First-principles data

We ran DFT-PBEsol on GaPdRhTi (space group F-43m) and found that its atomic volume is 14.3 Å3/atom.
When CsCu2ICl2 (space group P21/m) is calculated with r²SCAN+rVV10, the elastic stiffness C46 is 1.6 GPa.
When Rh3MnHf4 (space group P4/mmm) (+0.8% uniaxial strain along [110]) is calculated with DFT-PBEsol, the density of states N(E) averaged over approximately EF ± 0.2 eV is 0.701 states/eV per atom, the energy relative to the unstrained structure is 0.473 meV per atom and the uniaxial tensile stress (negative in compression) is 0.656 GPa.
When MoCu2Te4 (space group I-42m) is calculated with r²SCAN+rVV10 and r²SCAN (remark: signs depend on the cell's orientation), the piezo constant e14 is -0.09 C/m2 and the piezo constant e36 is 0.04 C/m2.
When RbCoBr2F (space group P21/m) is calculated with r²SCAN+U+rVV10, the me* along b is 7.8 m_e.
When Lu4NiGa12 (space group Im-3m) is calculated with DFT-r2SCAN, the reflectance at 450 nm is 65 %, the reflectance at 550 nm is 65 %, the reflectance at 633 nm is 64 % and the reflectance at 650 nm is 64 %.
When GaAl3PNAs2 (space group Amm2) is calculated with HISS, the theoretical band gap Eg is 0.23 eV.
When trigonal YOF (at 300 K) is calculated with DFT-r2SCAN, the median MFP of heat-carrying phonons is 20 nm, the thermal-conductivity-weighted median phonon group velocity is 3.5 km/s and the median heat-carrier lifetime is 5.5 ps.
We ran r²SCAN shifted to the HSE06 gap on K2(HCO3)F·H2O (space group P21/m) and found that its lowest photon energy with direct absorption coefficient α_dir ≥ 1 μm⁻¹ is 7.77 eV, its theoretical absorption threshold measured from the band-gap energy is 0.95 eV, its lowest photon energy with direct absorption coefficient α_dir ≥ 10 μm⁻¹ is 8.64 eV, its direct absorption coefficient at 589 nm is 0.00 per μm and its ideal solar conversion efficiency of a 0.5 micron thick PV cell without phonon-assisted absorption is 0.0 %.
We ran DFT (LDA) on Sr2CdO3 (space group Immm) (remark: doubtful: it includes the strain energy of another functional's geometry) and found that its formation enthalpy is -2.59 eV per atom.
When Hg2GeTe4 (space group P212121) is calculated with DFT-HSE06, the theoretical band gap Eg is 0.75 eV. In the lab, Hg2GeTe4 (I-4) shows a band gap of 0.4 eV (polycrystal, Goldsmid-Sharp estimate from the measured Seebeck maximum).
We ran PBEsol+D3(BJ) on GaHgSbTe (space group R3m) and found that its atomic volume is 30.1 Å3/atom.
When Be2HgMgCd4Te8 (space group Imm2) is calculated with DFT-HSE06, the theoretical band gap Eg is 1.69 eV.
We ran DFT-r2SCAN on Sn4AlPd3La2 (space group P-4m2) and found that its interband imaginary permittivity ε″ at 3 eV is 12 and its interband imaginary permittivity ε″ at 5 eV is 8.2.
We ran HSE06 + SOC on p-type carriers in Y2C3N6 (space group R-3c) and found that its S at carrier concentration 1e+18 cm⁻³ and T = 600 K is 824 μV K⁻¹, its S at carrier concentration 1e+19 cm⁻³ and T = 600 K is 625 μV K⁻¹, its S at carrier concentration 1e+20 cm⁻³ and T = 600 K is 427 μV K⁻¹ and its S at carrier concentration 1e+21 cm⁻³ and T = 600 K is 228 μV K⁻¹.
When olivine CoLiAsO4 is calculated with Boltzmann equation in r²SCAN+U, the off-diagonal share of the phonon thermal conductivity at 300 K in an r2SCAN+U BTE calculation is 21.84 % and the mean fractional linewidth ⟨Γ/ω⟩ at T = 300 K from the r2SCAN+U phonon Boltzmann equation is 6.83 %.
We ran DFT-r2SCAN on CaVNiP2 (space group I-4m2) and found that its reflectance at 450 nm is 36 %, its reflectance at 550 nm is 45 %, its reflectance at 633 nm is 46 % and its reflectance at 650 nm is 44 %.
We ran DFT-r2SCAN on LaRhIr (space group Imma) and found that its Vzz(La) is 1.61 ×10²¹ V/m², its (Vxx − Vyy)/Vzz at the La site is 0.98, its magnitude of e²qQ/h at the La site is 8.02 MHz, its position of the highest-frequency peak in the lanthanum NQR spectrum is 1.54 MHz, its Vzz(Rh) is -9.78 ×10²¹ V/m² and its (Vxx − Vyy)/Vzz at the Rh site is 0.05.
We ran DFT-r2SCAN on Hg3S2F2 (space group I213) and found that its elastic stiffness C11 is 72.6 GPa, its elastic stiffness C12 is 22.9 GPa and its elastic stiffness C44 is 5.2 GPa.
We ran DFT-r2SCAN on GaThSi (space group P-6m2) and found that its modulus of rigidity (G) is 32 GPa and its Young's modulus E is 86 GPa.
When interstitial As in chalcopyrite BeSiAs2 (space group I-42d) (in the growth that favours it most) is calculated with r²SCAN with HSE06 band edges (remark: further charges may be stable), the E_form at the VBM (q = +1) is 3.44 eV, the E_form at the VBM (q = 0) is 4.40 eV, the E_form at the VBM (q = -1) is 5.29 eV and the E_form at the VBM (q = -2) is 7.60 eV.
When SbTeAt (space group C2/m) is calculated with r²SCAN shifted to the HSE06 gap + SOC, the refractive index at 589 nm at 7° to the c axis is 3.69, the refractive index along the b axis at 589 nm is 4.31 and the 589 nm index of refraction with vibration direction approximately normal to (100) is 4.76.
When Sr2MnO6H6 (space group P21/c) is calculated with r²SCAN+U, the atomic volume is 9.9 Å3/atom. Experimentally, it has a volume of 9.65 Å³/atom (298 K, diffraction).
When Zn2AuMgSe4 (space group I-42m) is calculated with DFT-PBEsol, the lowest q = 0 optical phonon frequency ν_opt (minus sign if imaginary) is 36.64 cm⁻¹.
When SnGa4S8 (space group R3m) is calculated with HSEsol, the formation enthalpy is -0.63 eV per atom.
When PuKRbF6 (space group P-31c) is calculated with r²SCAN+U, the atomic volume is 21.8 Å3/atom.
We ran r²SCAN+rVV10 on C5H11CuNO7S (space group P21) and found that its per-atom electron population of the occupied N(2p) states is 3.7, its occupied N 2p band center relative to the valence band maximum is -5.92 eV, its per-atom electron population of the occupied H(1s) states is 0.5, its occupied H 1s band center relative to the valence band maximum is -7.05 eV, its per-atom electron population of the occupied Cu(3d) states is 9.2 and its occupied Cu 3d band center relative to the valence band maximum is -2.07 eV.
When Li3AgO3 (space group P42/mnm) is calculated with DFT-r2SCAN, the hole effective mass mh* in the (001) plane is 1.6 m_e and the effective hole mass along the crystallographic c axis is 11 m_e.
When CuPtSr2P2 (space group P-6m2) is calculated with DFT-r2SCAN, the g(EF) is 0.25 per eV per atom.
When Sn2MnTi8 (space group Immm) is calculated with DFT-r2SCAN, the Vzz(Mn) is 5.93 ×10²¹ V/m², the (Vxx − Vyy)/Vzz at the Mn site is 0.27, the magnitude of e²qQ/h at the Mn site is 47.3 MHz, the position of the highest-frequency peak in the manganese NQR spectrum is 14.0 MHz, the Vzz(Sn) is 4.31 ×10²¹ V/m² and the (Vxx − Vyy)/Vzz at the Sn site is 0.82.
When Tl4I3F (space group Immm) is calculated with r²SCAN+rVV10, the energy separation between the two highest valence bands is 0.55 eV.
We ran r²SCAN+U on GaCu2CaF8 (space group C2/m) and found that its calcium 3d density of states at the Fermi energy per eV per calcium atom is 0.019, its copper 3d density of states at the Fermi energy per eV per copper atom is 2.49, its gallium 4s density of states at the Fermi energy per eV per gallium atom is 0.017, its gallium 4p density of states at the Fermi energy per eV per gallium atom is 0.013 and its fluorine 2p density of states at the Fermi energy per eV per fluorine atom is 0.091.